Q: What does r²SCAN give for Cr2CoNi [Pmmm]?
A: The reflectance (450 nm) is 67 %, the reflectance (550 nm) is 62 %, the reflectance (633 nm) is 57 % and the reflectance (650 nm) is 55 %.

Task: estimate the r2SCAN+rVV10 result for monolayer Sb2Te3 on W(111) (remark: the sheet didn't stay whole).
Answer: unrelaxed work of separation 4.137 J/m², spacing 1.687 Å, work function of the contact 4.221 eV and change of vacuum level on adding the sheet 0.384 eV

Q: What does r2SCAN+rVV10 give for Ba2ScAs2 [Ibam]?
A: The elastic constant (C44) is 14.6 GPa, the elastic constant (C55) is 19.1 GPa and the elastic constant (C66) is 15.1 GPa.

Q: What does r²SCAN give for Mg3CuAu12 [P4/mmm]?
A: The resistivity times mean free path along worst axis is 10.9 ×10⁻¹⁶ Ω m².

Task: estimate the HSE06 result for K6Ti2O7 [P2_1/c].
Answer: volume 19.4 Å³/atom
Measurements on it find a volume of 19.16 Å³/atom (diffraction).

Q: What does r2SCAN+rVV10 give for ordered YSb0.2As0.8 [I4/m]?
A: The resistivity times mean free path along worst axis is 86.5 ×10⁻¹⁶ Ω m².

Task: estimate the LDA result for Ba3CaW2O6F8 [P1] (remark: doubtful: it includes the strain energy of another functional's geometry).
Answer: energy of formation -3.54 eV/atom

Task: estimate the r2SCAN+rVV10 result for SrLa5As6 [C2/m].
Answer: resistivity times mean free path along worst axis 33.5 ×10⁻¹⁶ Ω m²

Q: What does r²SCAN give for Hf3CrN4 [R-3m]?
A: The net moment is 0.27 μB/atom.

Q: What does r2SCAN+U give for Cs2NbV3F12 [R-3m]?
A: The energy above hull is 37 meV/atom and the density is 4.05 g/cm³.

Q: What does r²SCAN give for Pt7Ag6 [R-3m]?
A: The states at the Fermi level per eV per atom of its element (Pt 5d) is 0.62 and the states at the Fermi level per eV per atom of its element (Ag 4d) is 0.050.

Task: estimate the r2SCAN+rVV10 result for amorphous BiTiOx (Bi:Ti = 50:50) (remark: a learned potential made the glass).
Answer: Cahill-Pohl minimum thermal conductivity at 300 K 0.72 W/(m K), Cahill-Pohl minimum thermal conductivity at high temperature 0.77 W/(m K), longitudinal speed of sound 3.93 km/s and transverse speed of sound 2.07 km/s

Q: What does r²SCAN give for NiRh4Pd [P4/mmm]?
A: The electrons per atom (filled shells, Ni 3d) is 8.7, the band centre from the Fermi level (filled shells, Ni 3d) is -2.22 eV, the electrons per atom (filled shells, Rh 4d) is 8.2, the band centre from the Fermi level (filled shells, Rh 4d) is -2.96 eV, the electrons per atom (filled shells, Pd 4d) is 9.2 and the band centre from the Fermi level (filled shells, Pd 4d) is -3.17 eV.

Q: What does r²SCAN give for Fe14CoIr [Cmmm]?
A: The nearest neighbours (Fe–Fe) is 2.45 Å, the nearest neighbours (Fe–Co) is 2.48 Å and the nearest neighbours (Fe–Ir) is 2.50 Å.

Task: estimate the r2SCAN+rVV10 result for Sr5P4 [Cmce].
Answer: energy above hull 0.0 meV/atom, cohesive energy 3.96 eV/atom and density 3.76 g/cm³

Task: estimate the PBEsol result for Ca2Pb3O8 [C2/m] (10 GPa).
Answer: lowest optical phonon at the zone centre (negative if imaginary) 66.29 cm⁻¹, mean electronic relative permittivity 4.582 and long-wavelength refractive index (mean over directions) 2.141

Task: estimate the r2SCAN+rVV10 result for C22H12S2 [P2_1].
Answer: electrons per atom (filled shells, C 2p) 3.1, electrons per atom (filled shells, H 1s) 0.7, band centre from the valence band top (filled shells, H 1s) -6.71 eV, electrons per atom (filled shells, S 3p) 3.9 and band centre from the valence band top (filled shells, S 3p) -4.41 eV

Task: estimate the r²SCAN result for Cr5(PO4)4 [P-1].
Answer: distance of the first peak above the first inflection 5.2 eV

Task: estimate the LDA result for In3Ga2AlP6 [P-4m2].
Answer: energy of formation -0.34 eV/atom

Task: estimate the r2SCAN+rVV10 result for the NbSe2(0001)/Mg3P2(110) interface (remark: this method failed a lab check: work of separation).
Answer: work of separation 0.710 J/m²

Q: What does r²SCAN give for NbAgZn2 [P4/mmm]?
A: The unscreened plasma energy of free electrons is 5.64 eV, the least unscreened plasma energy over polarisations is 4.43 eV, the lowest plasmon is 14.84 eV, the plasmonic quality −ε1/ε2 at 633 nm is 0.12, the sunlight absorbed by an opaque piece is 40 % and the daylight through a 10 nm film is 29 %.

Task: estimate the r²SCAN result for the Ba7Ge6 (010) surface [Pnma] (terminated by a half layer of Ba, with Ba and Ge beneath and, on the other side, terminated by a half layer of Ba, with BaGe2 beneath).
Answer: mean surface energy 0.68 J/m² and mean tensile surface stress averaged over directions 0.5 N/m

Task: estimate the HSE06 + spin-orbit coupling result for hole carriers in AgP2 [P2_1/c].
Answer: highest power factor over relaxation time (with a coefficient of at least 100 microvolt per K, 300 K) 3.7 ×10¹⁰ W/(m K² s) and highest power factor over relaxation time (with a coefficient of at least 100 microvolt per K, 600 K) 25 ×10¹⁰ W/(m K² s)

Task: estimate the r2SCAN+rVV10 result for the BaTeS3 (011) surface [Pnma].
Answer: surface ionization energy 5.05 eV